{"compound": "triclinic C15H7FO2", "space_group": "P-1, triclinic", "method": "r2SCAN+rVV10", "shear modulus G [GPa]": 5.3, "elastic modulus (E) [GPa]": 14.1, "Poisson coefficient": 0.33, "mass density [g/cc]": 1.59, "inverse volume compressibility [GPa]": 12.7, "universal elastic anisotropy (A_U)": 6.5}
{"compound": "rhombohedral Sc2ZrS", "space_group": "R3m, rhombohedral", "method": "r2SCAN", "unscreened Drude ħω_p [eV]": 2.97, "lowest of the three principal unscreened plasma energies [eV]": 2.85, "lowest plasmon frequency [eV]": 17.04, "negative of the ratio of the real to the imaginary part of the permittivity at 633 nm": 0.02, "fraction of incident sunlight absorbed by an opaque specimen [%]": 47, "visible transmittance T_vis at a film thickness of 10 nm [%]": 29}
{"compound": "cubic NaSrPbNbO6", "space_group": "F-43m, cubic", "method": "BEEF-vdW", "remark": "without LO-TO splitting", "highest Γ-point phonon frequency [cm^-1]": 797}
{"compound": "monoclinic CaMgAmNbO6", "space_group": "Pc, monoclinic", "method": "r2SCAN", "magnetic moment [Bohr magnetons per atom]": 0.60}
{"compound": "cubic Co5AuS8", "space_group": "F-43m, cubic", "method": "r2SCAN", "total spin moment (SOC included) [μB per formula unit]": 2.01}
{"compound": "monoclinic Sr6Si2O", "space_group": "P2_1/c, monoclinic", "method": "r2SCAN", "elastic tensor component C44 [GPa]": 27.7, "elastic tensor component C55 [GPa]": 22.8, "elastic tensor component C66 [GPa]": 21.9, "elastic tensor component C15 [GPa]": -0.3, "elastic tensor component C25 [GPa]": -1.2, "elastic tensor component C35 [GPa]": 1.0}
{"compound": "Zn(0001)/rhombohedral LaAlO3(0001)", "method": "r2SCAN+rVV10", "remark": "this method failed a lab check: work of separation", "work of separation W_sep [J/m2]": 0.608}
{"compound": "monoclinic Na2CuSb2", "space_group": "C2/m, monoclinic", "method": "r2SCAN+rVV10", "CIE 1976 lightness": 66, "a* value": 5, "color parameter b*": -6, "C* value in CIELAB color space": 8}
{"compound": "monoclinic Co3O5F", "space_group": "P2/m, monoclinic", "method": "r2SCAN+U", "logarithmic volume derivative of the magnetic moment": 2.58, "inverse volume compressibility [GPa]": 193}
{"compound": "TiS2/monolayer ZrS2 junction", "method": "r2SCAN+rVV10 with HSE06 band edges", "remark": "this method failed a lab check: a barrier's change between two contacts, against spectra", "Schottky barrier height for electrons [eV]": 0.863, "Schottky barrier height for holes [eV]": 1.12}
{"compound": "tetragonal RbLaSiC4N8", "space_group": "I-4, tetragonal", "system": "Rb(i)^{0} center, 30-atom cell, from the pure elements", "method": "r2SCAN", "formation energy [eV]": 1.14}
{"compound": "tetragonal AuBiF4", "space_group": "I4_1/amd, tetragonal", "method": "HSE06", "remark": "without LO-TO splitting", "highest Γ-point phonon frequency [cm^-1]": 409}
{"compound": "monoclinic Ba2Hf3S8", "space_group": "C2/m, monoclinic", "method": "r2SCAN+rVV10", "hull distance [meV/atom]": 54, "cohesive energy (E_coh) [eV per atom]": 5.81, "mass density [g/cc]": 5.07, "formation energy per atom including spin-orbit coupling [eV per atom]": -2.025}
{"compound": "hexagonal UPtIn", "space_group": "P-62m, hexagonal", "method": "r2SCAN", "number of 5s electrons per indium atom in filled states": 1.0, "occupied In 5s band centre relative to E_F [eV]": -5.97, "number of 5p electrons per indium atom in filled states": 2.0, "occupied In 5p band centre relative to E_F [eV]": -2.84}
{"compound": "orthorhombic ScVO4", "space_group": "Cmcm, orthorhombic", "system": "Va(O) center, site 8f at 0 0.24 0.04, in the growth that favours it most", "method": "r2SCAN with HSE06 band edges", "remark": "further charges may be stable", "defect formation energy E^f for a mid-gap Fermi level [eV]": 1.47}
{"compound": "tetragonal CrBe12", "space_group": "I4/mmm, tetragonal", "method": "r2SCAN", "electric field gradient V_zz at Cr [×10²¹ V/m²]": -1.22, "EFG asymmetry (Cr)": 0.00, "magnitude of e²qQ/h at the Cr site [MHz]": 4.42, "max. NQR freq. (Cr) [MHz]": 2.21}
{"compound": "monoclinic La2Al2Ge2C", "space_group": "C2/m, monoclinic", "method": "r2SCAN", "magnitude of e²qQ/h at the Al site [MHz]": 8.98, "max. NQR freq. (Al) [MHz]": 2.53, "electric field gradient V_zz at Ge [×10²¹ V/m²]": 3.53, "EFG asymmetry (Ge)": 0.45, "magnitude of e²qQ/h at the Ge site [MHz]": 16.7, "max. NQR freq. (Ge) [MHz]": 2.74}
{"compound": "orthorhombic SrSi2B2O8", "space_group": "Pnma, orthorhombic", "method": "r2SCAN", "elastic tensor component C11 [GPa]": 113, "elastic tensor component C12 [GPa]": 84.7, "elastic tensor component C13 [GPa]": 36.1, "elastic tensor component C22 [GPa]": 225, "elastic tensor component C23 [GPa]": 70.5, "elastic tensor component C33 [GPa]": 228}
{"compound": "NbCrP", "space_group": "Pnma", "method": "r2SCAN", "Drude plasma frequency [eV]": 2.11, "RMS Fermi velocity [×10⁵ m/s]": 2.54, "ρ_0 × λ [×10⁻¹⁶ Ω m²]": 30.6, "smallest principal plasma frequency [eV]": 2.08, "plasma frequency along the direction where it is highest [eV]": 2.14, "best-axis ρλ [×10⁻¹⁶ Ω m²]": 30.4}
{"compound": "amorphous Zn0.5Sn0.38Ga0.12O1.44", "method": "r2SCAN+rVV10", "remark": "a learned potential made the glass; this method failed its lab check; its conductivities tend to be low", "Allen-Feldman thermal conductivity at 100 K [W/m·K]": 0.470, "Allen-Feldman thermal conductivity at 150 K [W/m·K]": 0.619, "Allen-Feldman thermal conductivity at 200 K [W/m·K]": 0.720, "Allen-Feldman thermal conductivity at 250 K [W/m·K]": 0.790, "Allen-Feldman thermal conductivity at 400 K [W/m·K]": 0.898, "Allen-Feldman thermal conductivity at 500 K [W/m·K]": 0.930}
{"compound": "monoclinic ZnCd2HgS3Se", "space_group": "Pm, monoclinic", "method": "r2SCAN", "E_form [eV per atom]": -0.68}
{"compound": "NaAgZn2Cl6", "space_group": "C2/c", "method": "r2SCAN+rVV10", "electric field gradient V_zz at Zn [×10²¹ V/m²]": -3.33, "EFG asymmetry (Zn)": 0.71, "magnitude of e²qQ/h at the Zn site [MHz]": 9.83, "max. NQR freq. (Zn) [MHz]": 2.73}
{"compound": "tetragonal MgRuSbO6", "space_group": "P4_2nm, tetragonal", "method": "r2SCAN", "elastic tensor component C11 [GPa]": 238, "elastic tensor component C12 [GPa]": 176, "elastic tensor component C13 [GPa]": 125, "elastic tensor component C33 [GPa]": 408, "elastic tensor component C44 [GPa]": 100, "elastic tensor component C66 [GPa]": 193}
{"compound": "chalcopyrite AgAlSe2", "system": "+0.5% biaxial strain in the (001) plane", "method": "DD-RSH-CAM", "calculated band gap [eV]": 2.67, "experiment": "unstrained AgAlSe2 (I-42d): band gap = 2.7 eV (powder, diffuse reflectance)"}
{"compound": "tetragonal YAlSn2", "space_group": "P4/mmm, tetragonal", "method": "r2SCAN", "remark": "metallic, and in good metals electrons carry most of the heat", "ratio of bulk modulus to shear modulus": 2.41, "compressional wave velocity [km s⁻¹]": 4.09, "shear sound velocity [km s⁻¹]": 2.11, "Debye velocity [km s⁻¹]": 2.37, "Θ_D [K]": 245, "minimum lattice thermal conductivity κ_min [W/m·K]": 0.56}
{"compound": "tetragonal SrCu2O4", "space_group": "I4_1/a, tetragonal", "system": "Y(Sr) center, in equilibrium with the phases into which the crystal would decompose", "method": "r2SCAN with HSE06 band edges", "remark": "further charges may be stable", "defect formation energy at the valence band maximum (q = +1) [eV]": -1.74}
{"compound": "MgRh2NiN", "space_group": "P4/mmm", "system": "neutral Ni vacancy, 30-atom cell", "method": "r2SCAN+rVV10", "near-Fermi-level density of states (DOS, window half-width ≈ 0.4 eV) [states/eV per atom]": 0.647}
{"compound": "monoclinic CaLaGa3S7", "space_group": "P2_1, monoclinic", "system": "Si(Ga) center, site 2a at 0.45 0.5 0.9", "method": "r2SCAN with HSE06 band edges", "(+1/-1) transition level above the valence band [eV]": 2.57, "(+1/-1) transition level below the conduction band [eV]": 0.76}
{"compound": "trigonal In3Al3PAs5", "space_group": "P3m1, trigonal", "method": "PBEsol", "K_0 [GPa]": 65}
{"compound": "Sr2MnSO6", "space_group": "Fm-3m", "method": "EV93", "remark": "not the ground state", "magnetic moment [Bohr magnetons per atom]": 0.50}
{"compound": "K2Mg3H8", "space_group": "C2/m", "method": "r2SCAN with spin–orbit coupling", "valence-band spin splitting Δ_v [meV]": 0.00, "valence-band linear Rashba/Dresselhaus spin-splitting coefficient [eV Å]": 0.00, "conduction-band spin splitting [meV]": 0.00, "k-linear conduction-band spin-splitting coefficient [eV Å]": 0.00}
{"compound": "tetragonal Mg6CdZnO8", "space_group": "P4/mmm, tetragonal", "system": "Al(Mg) center, site 1b at 0 0 0.5", "method": "r2SCAN with HSE06 band edges", "(+1/0) donor level above the valence band [eV]": 2.94, "(+1/0) donor level below the conduction band [eV]": 0.02}